Calculated properties

| compound | space group | system | functional | remark | result | experimental value |
|---|---|---|---|---|---|---|
| Na3AsS3 | P213 | substitutional magnesium on the sodium site (Mg_Na), site 4a at 0.82 0.82 0.82 | r2SCAN with HSE06 band edges | further charges may be stable | emission width at 300 K (hole capture at charge -1) 0.46 eV | - |
| Ca4AsPO | I4mm | - | r2SCAN | - | highest phonon frequency 502 cm-1; highest longitudinal phonon frequency at gamma 487 cm-1; mean phonon frequency 202 cm-1; Debye temperature of the mean phonon frequency 387 K; widest phonon gap 46 cm-1; zero point energy 37.5 meV/atom | - |
| AmOBr | - | free-standing 2D crystal, +2.25% biaxial strain in its plane | HSE06 | doubtful | computed band gap 2.28 eV | - |
| FePt(100)/YAlO3(001) stack | - | - | r2SCAN+rVV10 | - | shortest distance across 2.02 Å; interface dipole -0.0465 eV | - |
| AlPd2Mg2 | Immm | +1.5% uniaxial strain along [001], other dimensions held | HSE06 | - | lowest optical phonon at the zone centre (negative if imaginary) 78.51 cm⁻¹ | - |
| Ag4LaSr | Immm | - | r2SCAN | - | states at the Fermi level 0.77 per eV per atom | - |
| C20H20N6O8Zn | P-1 | - | r2SCAN+rVV10 | - | electron effective mass 8.00 m_e | - |
| I4mm Pb2ZrTiO6(110) [perovskite (100)] on P21/c Ca3WO6(001) | - | - | r2SCAN+rVV10 | - | work of separation 2.91 J/m²; shortest distance across 1.83 Å; interface dipole 0.94 eV | - |
| ordered CdSe0.25Te0.75 | Amm2 | - | r2SCAN | - | formation energy -0.60 eV/atom | - |
| Nb2NiO6 | Pbcn | - | LAK | - | formation energy -2.68 eV/atom | - |
| B2 CoTi | - | - | revPBE | - | formation energy -0.39 eV/atom | formation enthalpy = -82.6 kJ/mol (298 K, direct synthesis calorimetry) |
| SmTl | Pm-3m | - | r2SCAN | - | shear modulus 19.0 GPa; Young's modulus 51.6 GPa; Poisson ratio 0.36; density 10.4 g/cm³; hydrostatic bulk modulus 60.1 GPa; universal anisotropy index 3.5 | - |
| HfSc3 | Imm2 | - | r2SCAN | - | site moments (Hf) 0.08 μB | - |
| Sc5C | R-3m | - | r2SCAN | - | formation energy -0.25 eV/atom | - |
| Ga2LaCa | P4/mmm | - | r2SCAN | - | colour CIELAB (L*) 84; colour CIELAB (a*) -1; colour CIELAB (b*) 3; colour CIELAB (C*) 3 | - |
| In5ZnS8 | F-43m | - | r2SCAN | - | field gradient Vzz (Zn) 0.00 ×10²¹ V/m² | - |
| YbRbI3 | Pnma | - | r2SCAN+rVV10 shifted to the HSE06 gap | - | onset of direct absorption at 1 per μm 3.18 eV; computed onset above band gap 0.04 eV; onset of direct absorption at 10 per μm 3.83 eV; direct absorption at 589 nm 0.00 per μm; efficiency of an ideal solar cell 0.5 μm thick by direct absorption 2.9 % | - |
| CaO | P63/mmc | at 300 K | r2SCAN | - | cubic forces at classical thermal displacements percent of harmonic 16; four phonon percent of heat carrying phonons scattering 6; tunnelling percent of conductivity 0.00 | - |
| Ga3ZrSc2 | Cmmm | - | r2SCAN | - | quadrupole coupling size (Zr) 9.75 MHz; highest NQR line (Zr) 2.72 MHz | - |
| CsSbCl6 | R-3 | -1.2% biaxial strain in the (0001) plane | r2SCAN+D3(BJ)-ATM | - | computed band gap 2.48 eV | - |
| SnCaSr | Pnma | - | r2SCAN+SOC | The undoped crystal's own electrons and holes change the coefficient by 10 μV/K or more up to 10¹⁸ per cm³ at 600 K and up to 10¹⁹ at 900 K, and the second set's often at heavier doping and lower temperature too. Those values, of which some even have their sign reversed, hang on the gap, and on giving electrons and holes the same relaxation time. r2SCAN usually makes a gap too narrow. HSE06 gives these bands a gap of 0.64 eV | undoped Seebeck coefficient with scattering by density of states (300 K) -825 μV/K; undoped Seebeck coefficient with scattering by density of states (600 K) -448 μV/K; undoped Seebeck coefficient with scattering by density of states (900 K) -303 μV/K | - |
| Ga2MoTa3C2 | P3m1 | substitutional lead on the gallium site (Pb_Ga) (next to 6 Ga and 6 Ta), 1 in 8 | r2SCAN | - | lattice constant a 3.136 Å; lattice constant c 13.37 Å; mean distance from the doped site to its 12 nearest neighbours 3.018 Å; change in volume per atom 1.935 % | - |
| Al3NiIr2Y3 | P31m | neutral vacant yttrium site (Va_Y), 27-atom cell | r2SCAN | - | mean outward shift of the defect site's first shell of neighbours -0.045 Å; largest shift of a host atom 0.113 Å | - |
| RbCe2Br8 | P-1 | - | HSE06 | - | sizes of the largest moments within atomic spheres (Ce) 0.64 μB | - |
| BaRh2B2 | I4/mmm | (101) surface, ending in B over Rh | r2SCAN | - | surface energy 1.49 J/m2 | - |
| Ca3Sn2N2 | I4/mmm | - | r2SCAN | - | shear modulus 47.0 GPa; Young's modulus 114 GPa; Poisson ratio 0.22; density 4.57 g/cm³; hydrostatic bulk modulus 65.9 GPa; universal anisotropy index 0.08 | - |
| C7H6FN3O4S2 | P1 | +2.4% biaxial strain in the (001) plane | PET-OMAD-S+D3(BJ) (machine-learned potential) | - | volume 11.2 Å³/atom | - |
| BaB2F8 | C2/m | electron transport | r2SCAN+SOC | - | Seebeck coefficient at 300 K (doping 1e+18 per cm³) -498 μV/K; Seebeck coefficient at 300 K (doping 1e+19 per cm³) -303 μV/K; Seebeck coefficient at 300 K (doping 1e+20 per cm³) -130 μV/K; Seebeck coefficient at 300 K (doping 1e+21 per cm³) -45 μV/K | - |
| HgMg2Te3 | Cc | interstitial tellurium (Te_i), in the growth that favours it most | r2SCAN+rVV10 with HSE06 band edges | further charges may be stable | formation energy with Fermi level in mid gap 1.61 eV | - |
| α-AlF3 | R-3c | at 300 K | r2SCAN | - | lattice thermal conductivity (a) 18 W/(m K); lattice thermal conductivity (b) 18 W/(m K); lattice thermal conductivity (c) 26 W/(m K) | AlF3 (phase not stated): thermal conductivity = 0.31 W/(m K) (cross-plane, 0.194-0.544 um film on sapphire) |
| ZnRh3Cr2 | Pmmm | - | r2SCAN | The state that began with all its spins parallel lies 78 meV per spin above this order in r2SCAN, which is far less than in the model. So its spins don't follow the model, and none of these values can be relied on | Neel temperature 549 K; mean field temperature 887 K; Curie Weiss temperature -723 K; magnon bandwidth 247 meV; fastest magnon speed 65 km/s; slowest magnon speed 44 km/s | - |
| MoZrS4 | Cm | - | r2SCAN+D3(BJ) | - | lowest optical phonon at the zone centre (negative if imaginary) 108.7 cm⁻¹ | - |